Computed values

With r2SCAN shifted to the HSE06 gap, we obtain for Ca3(BO3)2 (Pnnm) a n∞ of 1.67, a clamped-ion dielectric permittivity ε(∞) of 2.79, an index of refraction at 589 nm of 1.68, an optical birefringence (λ → ∞) of 0.015, a Δn(589 nm) of 0.016 and an Abbe number (νd) of 62.
With DFT (r2SCAN), we obtain for Y on Ti's site next to Y on Ti's site in anatase TiO2 (I41/amd) (remark: the host may rearrange around Y_Ti–Y_Ti(+2); the host may rearrange around Y_Ti–Y_Ti(+1)) a (2+/+) defect level above the top of the valence band of 0.04 eV.
Calculations on a substitutional Zn impurity at the Rh site (ZnRh) in B2 RhAl (1 in every 32 substituted) with hybrid DFT (HSE06) (remark: doubtful) yield a substitutional energy of 3.38 eV.
With DFT-PBEsol, we obtain for SeO3 (R-3c) an atomic volume of 9.7 A^3/atom. When SeO3 (P-421c) is measured, the volume is 15.32 Å³/atom (diffraction).
With DFT (r2SCAN), we obtain for Ni6Pt24PbBi (P4/mmm) a theoretical electronic band gap of 0.00 eV.
With DFT (r2SCAN), we obtain for Ba3Ce2NpN6 (C2/m) a total DOS at the Fermi energy calculated with SOC of 0.65 per eV per atom.
With r2SCAN+U, we obtain for orthorhombic LiMnPO₄ (Cmcm, no. 63) an atomic volume of 10.4 A^3/atom. In experiments on LiMnPO4 (Pnma), the volume is 10.81 Å³/atom (diffraction).
Calculations on tetragonal La₆InAgZn₄ (I4/mmm, no. 139) (+1.2% axial strain in the [001] direction) with DFT (r2SCAN) yield a lowest zone-center optical phonon frequency (negative if imaginary) of 26.79 cm-1.
Calculations on cubic Ba₂FeCmO₆ (Fm3̄m, no. 225) with r2SCAN+U yield an average QTAIM atomic volume of Ba of 22.1 Å³, an average QTAIM atomic volume of Fe of 7.1 Å³, a Bader basin volume averaged over Cm sites of 14.4 Å³ and an average QTAIM atomic volume of O of 13.0 Å³.
Calculations on triclinic NbSeO₅ (P1, no. 1) with r2SCAN and r2SCAN+rVV10 (remark: signs depend on the cell's orientation) yield a r33 (electronic contribution) of 0.86 pm/V, a r53 (electronic contribution) of 0.94 pm/V, a r43 (electronic contribution) of 1.12 pm/V, a r22 (electronic contribution) of 1.49 pm/V, a r32 (electronic contribution) of 0.92 pm/V and a r31 (electronic contribution) of 0.92 pm/V.
With DFT (r2SCAN), we obtain for the Hf–vacancy complex (HfIn–VIn) in bixbyite In₂O₃ (Ia3̄, no. 206) (remark: the host may rearrange around Hf_In–v_In(+1)) a (+/2-) defect level above the top of the valence band of 0.97 eV.
With vdW-DF-cx, we obtain for BaPdAgSb2 (P4/nmm) a density of states within about 0.4 eV of the Fermi energy of 0.361 states/eV per atom.
With DFT (r2SCAN), we obtain for orthorhombic Sr₂GdCu₂GaO₇ (Ima2, no. 46) an energy above hull (E_hull) of 0.0 meV/atom, a cohesion energy of 5.28 eV/atom and a ρ of 6.28 g/cm3.
Calculations on delta-Y₂S₃ (absolute temperature 600 K) with DFT (r2SCAN) yield a κL ∥ a (within one 100 nm grain) of 1.2 W/m·K, a single-grain lattice thermal conductivity κl (b axis, 100 nm grain) of 1.8 W/m·K and a lattice thermal conductivity along the c axis within a single 100 nm grain of 1.0 W/m·K.
With DFT (r2SCAN), we obtain for cubic Ta₃CoAl₂C (Fd3̄m, no. 227) an absorptive part of the interband relative permittivity at 3 eV of 15 and an absorptive part of the interband relative permittivity at 5 eV of 8.7.
Calculations on monoclinic ordered Ba₁.₅Ca₀.₅Ag (C2/m, no. 12) with DFT (r2SCAN) yield an EFG Vzz (Ca) of 1.28 ×10²¹ V/m², an electric field gradient asymmetry η at the calcium nucleus of 0.15, a magnitude of CQ(Ca) of 1.26 MHz and a Ca NQR frequency ν_NQR (highest line) of 0.270 MHz.
With HSE06+SOC, we obtain for the interface of InAs₁₋ₓPₓ (x = 0.625) with Zn₀.₃₁₂₅Mg₀.₆₈₇₅S₀.₂₅Se₀.₇₅, coherently strained to (110)-oriented InP a band offset VBM(InAs₀.₃₇₅P₀.₆₂₅) − VBM(Zn₀.₃₁₂₅Mg₀.₆₈₇₅S₀.₂₅Se₀.₇₅) of 1.39 eV, a theoretical energy gap of InAs₀.₃₇₅P₀.₆₂₅ of 0.977 eV and a theoretical energy gap of Zn₀.₃₁₂₅Mg₀.₆₈₇₅S₀.₂₅Se₀.₇₅ of 2.98 eV.
Calculations on monoclinic Ag₃P₁₁ (Cm, no. 8) with DFT (r2SCAN) yield an average vibrational frequency of the silver atoms of 83 cm-1 and an average vibrational frequency of the phosphorus atoms of 304 cm-1.
With r2SCAN+U, we obtain for monoclinic ZnVP₂O₇ (P2₁/c, no. 14) an O 2p PDOS per atom integrated over occupied states of 4.9 and an O 2p-band center vs. VBM (occupied states) of -5.82 eV.
With hybrid DFT (HSE06), we obtain for monoclinic Rb₆Te₂O₉ (C2/c, no. 15) a theoretical electronic band gap of 2.77 eV.
With HSE06+D3(BJ), we obtain for TiMo2S5Se (P3m1) a theoretical electronic band gap of 0.00 eV.
Calculations on hexagonal Ca₂Ni₆P₃ (P6̄2m, no. 189) with DFT (r2SCAN) yield a K0 of 130 GPa.
With DFT (r2SCAN), we obtain for 4H-BaRuO₃ (P6₃/mmc, no. 194) (absolute temperature 300 K) a lattice contribution to the thermal conductivity parallel to a of 3.5 W/m·K, a κph ∥ b of 3.5 W/m·K and a LTC along the c-axis of 3.0 W/m·K.
Calculations on Rb2SrCaAs2 (P-4m2) with r2SCAN+rVV10 yield a DOS effective mass md* of the conduction band of 0.26 mₑ, an effective density of states for electrons at T = 300 K of 3.3e+18 cm^-3, a ΔE to next CB of 0.93 eV, a valence-band hole effective mass of 1.6 mₑ, a density of states effective mass of holes of 2.5 mₑ and an effective valence band density of states (300 K) of 9.7e+19 cm^-3.